Computed values

When a fluorine atom occupying an oxygen lattice site (FO) in Na₄Pt₃TiO₈ [C2/m] (Wyckoff position 8j (0.04, 0.26, 0.32)) is calculated with r²SCAN with HSE06 band edges, the 0–0 transition energy for hole capture starting from charge state 0 is 1.17 eV and the ΔE_b (classical, nonradiative hole capture, q = 0) is 0.00 eV.
When CaGeO₃ garnet (calculated at 300 K) is calculated with DFT (r2SCAN), the 50% thermal conductivity accumulation frequency is 62 1/cm and the 90% thermal conductivity accumulation frequency is 141 1/cm.
We ran r²SCAN+rVV10 on C₁₀H₆Br₂O₂S₃ [P1̄] and found that its mean Bader charge on carbon atoms is -0.11 e, its mean Bader charge on hydrogen atoms is 0.11 e, its mean Bader charge on oxygen atoms is -1.38 e, its mean Bader charge on sulfur atoms is 1.07 e and its mean Bader charge on bromine atoms is 0.01 e.
When Cs2Sc2USe6 [C2/m] is calculated with r²SCAN+rVV10, the V_zz(Cs) is -13.0 ×10²¹ V/m², the asymmetry parameter η of the Cs EFG tensor is 0.03, the modulus of the cesium nuclear quadrupole coupling e²Qq/h is 1.08 MHz, the highest zero-field quadrupole resonance frequency of the Cs nuclei is 0.232 MHz, the V_zz(Sc) is 0.197 ×10²¹ V/m² and the asymmetry parameter η of the Sc EFG tensor is 0.14.
We ran DFT (r2SCAN) on YIr2Al2 [P4/nmm] and found that its unscreened plasma energy of the conduction electrons is 4.18 eV, its lowest principal unscreened plasma frequency is 3.68 eV, its lowest plasmon energy ħω_pl is 18.13 eV, its solar energy absorption of an opaque layer is 43 %, its light transmittance τ_v of a 10 nm layer is 22 % and its spectral extent of optical hyperbolicity is 0.00 eV.
We ran DFT (r2SCAN) on Nb₃Fe₅Co₃Al [P3m1] and found that its theoretical density is 8.05 g/cc.
We ran AM05 on Li₃CuCl₄ [I4̄2m] and found that its calculated direct band gap is 2.951 eV.
We ran r²SCAN+rVV10 on GaAlSbAs [R3m] (at 300 K) and found that its lattice thermal conductivity is 28 W/(m·K), its κ_lat without phonon-isotope scattering is 29 W/(m·K), its lattice thermal conductivity κ_L for 100 nm grains is 11 W/(m·K), its phononic thermal diffusivity is 19 mm²/s, its C_V per unit volume is 1.47 MJ/(m³ K) and its mode-heat-capacity-weighted average anharmonic linewidth as a percentage of frequency is 0.41.
We ran r²SCAN+rVV10 on SbH₃F₈ [P2₁] and found that its V/N is 11.0 A^3/atom.
We ran PET-OMat-S (machine-learned potential) on La₄AsSe₃ [R3̄m] and found that its modulus of rigidity (Hill average) is 30.03 GPa, its Young's modulus (Voigt–Reuss–Hill average) is 78.27 GPa, its stiffness matrix element C11 is 106.2 GPa, its stiffness matrix element C12 is 38.78 GPa, its stiffness matrix element C13 is 55.18 GPa and its stiffness matrix element C33 is 86.01 GPa.
When the (101̄) facet of SrO₂ [C2/c] is calculated with DFT (r2SCAN), the specific surface energy is 0.48 J/m^2.
When LaAuSe₂ [C2/m] is calculated with r²SCAN+D4, the mean high-frequency relative permittivity is 6.983 and the mean long-wavelength refractive index is 2.643.
When HfZrFe₄ [F4̄3m] is calculated with DFT (r2SCAN), the spectral reflectance R(λ) at 450 nm is 55 %, the spectral reflectance R(λ) at 550 nm is 59 %, the spectral reflectance R(λ) at 633 nm is 60 % and the spectral reflectance R(λ) at 650 nm is 60 %.
When diffusion of oxygen-site sulfur via oxygen vacancies in α-quartz GeO₂ (q=0) is calculated with RPA+ on r²SCAN's orbitals (remark: The program warned of excitonic_instability at the lowest form or on the highest hop, so an electronic state may not be the lowest; At the highest saddle the closed shell isn't the lowest electronic state; this method missed its lab check), the migration energy barrier in the [0 0 1] direction is 3.46 eV.
When BaMo₂O₄ [P2₁2₁2] is calculated with r²SCAN+U, the bulk modulus B is 102 GPa.
We ran PBEsol+D3(BJ) on Be₂TeS [P2/m] and found that its hole eff. mass (directional harmonic avg.) is 0.356 m_e, its modulus of rigidity (Hill average) is 24.68 GPa, its Young's modulus (Voigt–Reuss–Hill average) is 61.90 GPa, its highest Γ-point phonon frequency of the simulation cell is 622.2 1/cm, its ΔE_mix vs. R3̄m BeTe and R3̄m BeS is 33.42 meV/atom and its ν (Hill average) is 0.254.
When a film with its surfaces parallel to the (001) planes of FeRh₂Al₈ (slab thickness of about 11 Å, indexed in the ordered cell, Al atoms nearest the surface replaced with Si) is calculated with DFT (PBEsol), the work function φ is 4.49 eV.
We ran DFT (LDA) on CaCoAgGe₂ [F222] and found that its density of states within about 0.4 eV of the Fermi energy is 0.746 states/eV per atom, its spin polarization near the Fermi level is -17.97 % and its maximum local spin moment is 0.623 μB.
We ran hybrid DFT (HSE06) on Fe₆O₅F₇ [P1] and found that its maximum absolute local magnetic moment on Fe (atomic-sphere integration) is 4.00 μB and its maximum absolute local magnetic moment on O (atomic-sphere integration) is 0.24 μB.
As measured, TeO2 (alpha-TeO2 (paratellurite), P41212) has a smallest direct gap of 3.79 eV (powder, diffuse reflectance spectroscopy). When TeO₂ [P4₂/mbc] is calculated with HSE06+D3 (remark: doubtful: two programs disagree under rev-vdW-DF2), the calculated direct band gap is 4.801 eV.
When CdAlBiTe [R3m] is calculated with r²SCAN+rVV10, the energy separation ΔE to the next valence band is 0.00 eV.
We ran hybrid DFT (HSE06) on Sn at the Dy position in bixbyite Dy2O3 (crystallographic site 8a located at 0, 0, 0) (remark: 4f levels left out) and found that its transition level ε(+1/-1) measured from the VBM is 3.92 eV and its transition level ε(+1/-1) measured down from the CBM is 1.56 eV.
We ran DD-r²SCANH on SrCaZr₂O₆ [Pmn2₁] and found that its median of the energy distribution of optical transitions is 11.05 eV.
When Ba6IrPdAu2 [R3] is calculated with DFT (r2SCAN), the second-order elastic constant C11 is 34.4 GPa, the second-order elastic constant C12 is 19.0 GPa, the second-order elastic constant C13 is 18.8 GPa, the second-order elastic constant C33 is 35.2 GPa, the second-order elastic constant C44 is 11.4 GPa and the second-order elastic constant C14 is -0.7 GPa.
When a neutral lithium-on-niobium antisite (LiNb) (site 3 of 3) in LiNb₄O₆ [Pmmm] (33-atom cell, μ_i = μ_i(pure element)) is calculated with DFT (PBEsol), the ΔE_f is 1.38 eV.
When Au₆In₂Sb [P3̄m1] is calculated with DFT (r2SCAN), the unscreened plasma energy of the conduction electrons is 7.03 eV, the lowest principal unscreened plasma frequency is 5.83 eV, the lowest plasmon energy ħω_pl is 9.87 eV, the plasmonic FOM (−Re ε/Im ε) at 633 nm is 0.92, the solar energy absorption of an opaque layer is 21 % and the light transmittance τ_v of a 10 nm layer is 22 %.
We ran DFT (r2SCAN) on Ba2LaNbO6 [I4/m] and found that its electron eff. mass (ab plane) is 1.2 m_e and its effective electron mass in the c direction is 0.56 m_e.
When LiCd₂GaSe₃S [Cm] is calculated with DFT (PBEsol), the V/N is 24.8 A^3/atom.
We ran PET-OMat-S (machine-learned potential) on Ta substituting for Hf in HfPt3Pd4 [C2/m] (1 in 4) and found that its substitution energy E_sub is 1.23 eV.
When Y₂NiPtO₆ [P2₁/c] is calculated with r²SCAN+U, the Y 4d orbital occupancy per atom is 1.2, the centre of gravity of the occupied Y 4d states with respect to the top of the valence band is -3.85 eV, the Ni 3d orbital occupancy per atom is 8.2, the centre of gravity of the occupied Ni 3d states with respect to the top of the valence band is -3.25 eV, the Pt 5d orbital occupancy per atom is 7.7 and the centre of gravity of the occupied Pt 5d states with respect to the top of the valence band is -3.90 eV.
We ran DFT (r2SCAN) on the (101) facet of Zn₂PI [I4̄2d] and found that its specific surface energy is 0.35 J/m^2.
In experiments on NbAs (I41md), the highest zone-centre phonon is 268 cm⁻¹ (at room temperature, by Raman spectroscopy, on a single crystal). When NbAs [I4₁md] is calculated with N12 (remark: without LO-TO splitting), the highest-frequency Γ mode without LO–TO splitting is 284 1/cm.